Calculated properties

When ZrPtSi (zirconium platinum silicide) (F-43m) is calculated with DFT (r2SCAN), the density is 9.17 g/cm³, the energy above competing phases is 94 meV/atom and the cohesive energy is 6.49 eV/atom.

When PPdSe4Tl (P42/mnm) (element: Tl) is calculated with a learned potential, harmonic, on a structure that the potential relaxed and DFT didn't, the lowest optical phonon at Γ (negative if imaginary) by a learned potential is 18 cm⁻¹, the highest phonon at Γ without the LO shift by a learned potential is 486 cm⁻¹, the lowest phonon among the waves that double the cell (negative if imaginary) by a learned potential is 11 cm⁻¹, the most imaginary phonon (negative, or 0 if there is none) by a learned potential is 0 cm⁻¹, the top of the phonon spectrum by a learned potential is 486 cm⁻¹ and the mean phonon frequency by a learned potential is 164 cm⁻¹.

We ran DFT (r2SCAN) on La2ScAlO6 (lanthanum scandium aluminum oxide) (R-3) and found that its density is 6.14 g/cm³, its energy above competing phases is 19 meV/atom and its cohesive energy is 6.96 eV/atom.

We ran r2SCAN+U on Li2V2O5(SO4) (Cc) (no spin) and found that its computed least direct gap is 2.18 eV.

When Cs2CaNiF6 (cesium calcium nickel fluoride) (Fm-3m) is calculated with DFT (r2SCAN) (remark: the magnetic order is undecided), the largest atomic moment is 1.74 μB, the magnetisation is 0.00 T and the lead of parallel spins over the best other order is 0.0 meV per magnetic atom.

We ran DFT (r2SCAN) on Li2NiSb (lithium nickel antimonide) (F-43m) and found that its net moment is 0.0 μB/atom.

When HfMoCP (P3m1) is calculated with DFT (r2SCAN), the resistivity from phonons at 300 K (in the basal plane) is 49.58 μΩ cm, the resistivity from phonons at 300 K (along c) is 419.9 μΩ cm, the electron-phonon coupling constant λ is 0.580 and the electrons' mean free path at 300 K is 2.641 nm.

We ran LDA (VWN) on O3-sodium cobalt oxide (R-3m) ((0001)-plane biaxial strain: +1%) (remark: doubtful) and found that its hole mass (harmonic mean over directions) is 3.497 m_e.

We ran DFT (r2SCAN) on MnNiAs (P4/nmm) and found that its density is 7.48 g/cm³, its cohesive energy is 3.99 eV/atom and its states at Fermi level is 0.507 per eV per atom.

When AlCNS2 (P21/m) is calculated with LDA, of the electrons alone, at long wavelengths, the refractive index is 2.250 and the birefringence is 0.605.

We ran HSE06+D3 on Cu2SiTe4Zn (I-42m) and found that its volume is 26 Å³/atom.

We ran optB86b-vdW on Sr4Bi2Te3I2 (R-3m) and found that its density is 5.43 g/cm³ and its energy above competing phases is 45 meV/atom.

We ran DFT (r2SCAN) on BaYCuTe3 (Cmcm) and found that its density-of-states mass of the electrons is 0.593 mₑ, its electron mass in the lightest direction is 0.30 mₑ, its electron mass in the heaviest direction is 0.84 mₑ, its electrons' distance to the next band at their edge is 0.65 eV, its density-of-states mass of the holes is 0.603 mₑ and its hole mass in the lightest direction is 0.322 mₑ.

We ran DFT (r2SCAN) on KPdF4 (potassium palladium fluoride) (P21/c) and found that its net moment is 0.0 μB/atom.

When indium monosulfide (R3m) is calculated with r2SCAN+rVV10 with independent particles and r2SCAN+rVV10's gap, the electronic permittivity by independent particles is 7.11 and the spread of the onset of absorption between polarisations is 1.39 eV.

In the lab, MgZn2O3 (alloy, P63mc) shows a band gap of 3.99 eV (film, optical transmission). We ran BLYP on a neutral Zn-on-Mg antisite in MgZn2O3 (Imm2) (under +1% of biaxial strain in the (100) plane ({110} on the underlying cubic axes), 30-atom cell) and found that its computed widest gap near the Fermi level is 1.468 eV and its computed gap between filled and empty levels is 1.468 eV.

When AuCl10Cs4Sb (I4/mmm) is calculated with hybrid DFT (HSE06), the computed least direct gap is 1.22 eV.

When the (11-20) surface of MgZnO2 (P3m1) (8.2 Å film) is calculated with BLYP, the surface electron affinity is 3.4 eV.

We ran DFT (r2SCAN) on Br4Ge2ITl (I4/mcm) and found that its hole mass in the heaviest direction is 4.80 mₑ, its density-of-states mass of the holes is 5.21 mₑ, its holes' distance to the next band at their edge is 0.30 eV and its holes' least distance to the next band, among the states near their edge is 0.00 eV.

When PbThF6 (P-62c) is calculated with hybrid DFT (HSE06), the computed band gap is 6.3 eV.

We ran DFT (PBEsol) on Li4Zn3CdAs4 (lithium zinc cadmium arsenide) (P-43m) and found that its bulk modulus is 58 GPa.

We ran MACE-MPA-0 (machine-learned potential) on AsMg3P (P-3m1) (2:2 superlattice) and found that its energy of formation is -0.6 eV/atom.

When the Ca-Zn-Ga compound Ca3Zn6Ga5 (Immm) is calculated with DFT (r2SCAN), the volume is 18 Å³/atom.

When KLaTe2 (potassium lanthanum telluride) (P63/mmc) is calculated with DFT (PBE), the density is 4.52 g/cm³, the energy above competing phases is 7 meV/atom and the cohesive energy is 3.98 eV/atom.

In experiments on Ti (P63/mmc), the volume is 17.64 Å³/atom (diffraction). When hexagonal close-packed titanium is calculated with GFN1-xTB (tight binding), the volume is 18 Å³/atom.

We ran r2SCAN+rVV10 on Pb5Hg2Br10 (lead mercury bromide) (Amm2) and found that its energy of formation is -0.9 eV/atom.

When K3Fe4S6 (potassium iron sulfide) (Fmm2) is calculated with DFT (r2SCAN), the energy of formation is -0.9 eV/atom.

We ran r2SCAN+rVV10 on AgBrCuI (R3m) and found that its net moment is 0.0 μB/atom.

We ran PET-OMAD-S (machine-learned potential) on TiPtSi (Pnma) and found that its lowest optical phonon at the zone centre (negative if imaginary) is 78.77 cm⁻¹.

When AlNaSSe (Ima2) is calculated with r2SCAN+rVV10, the density is 3.16 g/cm³, the energy above competing phases is 28 meV/atom and the cohesive energy is 3.95 eV/atom.

When antiperovskite AlCSc3 is calculated with DFT (PBEsol), the energy of formation is -0.6 eV/atom.

When KCu4S3 (P4/mmm) is calculated with phonons alone in PBEsol, at 300 K, the mean free path of electrons at 300 K is 4.6 nm.